First-principles data

Formula; Space group; Case; Theory; Remark; Sommerfeld parameter γ [mJ/(mol K²)]; observed
1T-niobium disulfide (NbS2); -; -; PBEsol+DMFT; -; 5.307; NbS2 (P63/mmc): Sommerfeld coefficient = 18.39 mJ/(mol K²) (below 10 K, from the heat capacity, on a polycrystal)
Nb2In; #139; -; PBEsol+DMFT; -; 6.255; -
Co4Rh; #87; -; PBEsol+DMFT; -; 65.70; -
CsVSb; #129; -; PBEsol+DMFT; -; 20.013; -
CoNi2Pd; #123; -2% biaxial strain in the (001) plane; PBEsol+DMFT; -; 96.76; -
CoPd; #51; -; PBEsol+DMFT; -; 80.30; -
Ta3W4Nb; #25; -; PBEsol+DMFT; -; 18.496; -
Ca6NiSb2(10-10) slab; #189; 14.2 Å film; PBEsol+DMFT; -; 9.045; -
Rh4Co(0 0 1) slab; #12; 11.2 Å film; PBEsol+DMFT; -; 36.965; -
Rh3Co; #221; -; PBEsol+DMFT; -; 27.728; -
Co7Ag; Fmm2; -; PBEsol+DMFT; -; 158.32; -
HfZr2Pd4Ge2Si2; #71; -; PBEsol+DMFT; -; 6.39; -
CoRuAgCu; #25; -; PBEsol+DMFT; -; 52.24; -
Ni2AuSn4; R-3m; +3.6% biaxial strain in the (11-20) plane, other dimensions held; PBEsol+DMFT; -; 7.854; -
IrRhZnAl; #215; -; PBEsol+DMFT; doubtful: the k-mesh, or the interpolation on it, may be too coarse; 2.384; -
ReNiPdSe6; P312; on the lattice of MnNiPdSe6; PBEsol+DMFT; -; 19.215; -
Rh3NiGa2; P4/mmm; -; PBEsol+DMFT; -; 37.122; -
ZrV2N; P4/nmm; -; PBEsol+DMFT; -; 10.164; -
InFeGa; #63; -; PBEsol+DMFT; -; 10.473; -
Zr2MoGe6; C222; (001) surface, 6.9 Å film; PBEsol+DMFT; -; 16.002; -
Mn3Rh; #221; -; PBEsol+DMFT; -; 36.328; -
Ti3B2O; #12; -; PBEsol+DMFT; -; 4.212; -
Nb2CoRh; #12; -; PBEsol+DMFT; -; 13.340; -
LiCa2RuO6; #87; -; PBEsol+DMFT; -; 21.47; -